Computed values

| Compound | Space group | Case | Functional | Result | observed |
|---|---|---|---|---|---|
| InAu2Sb | Pm | +0.75% uniaxial strain along [010] | rev-vdW-DF2 | density of states within about 0.2 eV of the Fermi energy 0.411 states/eV per atom; average electron speed at the Fermi level 8.717 10⁵ m/s; E(ε) − E(0) 0.223 meV atom⁻¹; applied uniaxial stress (σ > 0 for tension) 0.317 GPa | - |
| tetragonal Cu4Ti3 | No. 139 | - | SOGGA | density of states within about 0.2 eV of the Fermi energy 0.542 states/eV per atom; spin polarization near the Fermi level 2.74 %; highest spin magnetic moment among all atomic sites 0.262 μ_B | ordered moment 0.17 μB (single crystal, for Ti, 5 K, single-crystal neutron diffraction) |
| monoclinic Te6TiZr2 | No. 12 | nanosheet, 1L | r2SCAN+D3(BJ) | density of states within about 0.2 eV of the Fermi energy 0.304 states/eV per atom | - |
| orthorhombic AlOZr3 | No. 63 | - | vdW-DF3-opt1 | density of states within about 0.2 eV of the Fermi energy 0.584 states/eV per atom | - |
| tetragonal LaPd2Zr | No. 123 | (110) surface, 4.7 Å thick | TM | density of states within about 0.2 eV of the Fermi energy 1.279 states/eV per atom | - |
| orthorhombic AgZn2Zr | No. 38 | - | DFT (LDA) | density of states within about 0.2 eV of the Fermi energy 0.486 states/eV per atom; average electron speed at the Fermi level 4.998 10⁵ m/s | - |
| rhombohedral CHfNb | No. 160 | constrained to the TiNbC lattice | SCAN | density of states within about 0.2 eV of the Fermi energy 0.600 states/eV per atom; average electron speed at the Fermi level 4.149 10⁵ m/s | - |
| tetragonal Co5P2Y2 | No. 123 | biaxially strained by +3% in the (001) plane | DFT-PBEsol | density of states within about 0.2 eV of the Fermi energy 0.742 states/eV per atom; spin polarization near the Fermi level -34.49 %; highest spin magnetic moment among all atomic sites 0.451 μ_B; E(ε) − E(0) 18.68 meV atom⁻¹; mean in-plane stress (negative in compression) 6.852 GPa | - |
| monoclinic Pt2SSeSnTe4 | No. 8 | +4.5% shear deformation between [001] and [010] | HSE06+D3(BJ) | density of states within about 0.2 eV of the Fermi energy 0.101 states/eV per atom | - |
| HfTaS3Se | Pm | sheet, 2 layers | HSEsol | density of states within about 0.2 eV of the Fermi energy 0.311 states/eV per atom | - |
| cubic NbNi3 | No. 223 | - | DFT-PBEsol | density of states within about 0.2 eV of the Fermi energy 0.924 states/eV per atom | - |
| tetragonal RuZr4 | No. 87 | (100) surface, 11.7 Å thick | DFT-r2SCAN | density of states within about 0.2 eV of the Fermi energy 1.096 states/eV per atom | - |
| orthorhombic RuSi2Ti2 | No. 71 | biaxially strained by +1.6% in the (001) plane | DFT-HSE06 | density of states within about 0.2 eV of the Fermi energy 0.536 states/eV per atom; E(ε) − E(0) 11.26 meV atom⁻¹; mean in-plane stress (negative in compression) 7.283 GPa | - |
| hexagonal BiCuIn | No. 186 | - | DFT-r2SCAN | density of states within about 0.2 eV of the Fermi energy 0.438 states/eV per atom | - |
| tetragonal Al2FeRh3 | No. 123 | (001) in-plane biaxial strain of -2.4%, no out-of-plane cell relaxation | rSCAN | density of states within about 0.2 eV of the Fermi energy 0.356 states/eV per atom; spin polarization near the Fermi level -41.77 %; highest spin magnetic moment among all atomic sites 3.462 μ_B | - |
| orthorhombic CGeSi4 | No. 44 | uniaxial strain ∥ [010]: +2.4% | AM05 | density of states within about 0.2 eV of the Fermi energy 0.033 states/eV per atom | - |